Computed values

Ta₃Se₂ (I4/mmm, #139)
functional: rVV10
remark: doubtful
c lattice constant: 17.30 Å

Pt₅CuP (P4/mmm, #123), +1.2% axial strain in the [100] direction
functional: r2SCAN
c lattice constant: 6.916 Å
ρ: 17.04 g/cc
average distance from each atom to its closest neighbor: 2.517 Å
shortest Cu–neighbor distance in the first coordination shell: 2.746 Å
longest Cu–X distance (X = first-shell neighbor): 2.801 Å
strain averaged over the two transverse directions: -0.477 %

Cu2ZnSnS4 (I-42m), -1.5% uniaxial strain along [100]
functional: r2SCAN
c lattice constant: 10.91 Å
ρ: 4.619 g/cc
average distance from each atom to its closest neighbor: 2.318 Å
shortest Zn–neighbor distance in the first coordination shell: 2.345 Å
longest Zn–X distance (X = first-shell neighbor): 2.345 Å
strain averaged over the two transverse directions: 0.589 %
observed: unstrained Cu2ZnSnS4 (I-42m): a = 5.434, c = 10.856 Å (single crystal, single-crystal diffraction); unstrained Cu2ZnSnS4 (kesterite, I-42m): density = 4.54 g/cm³ (powder, measured density, not X-ray, direct density measurement)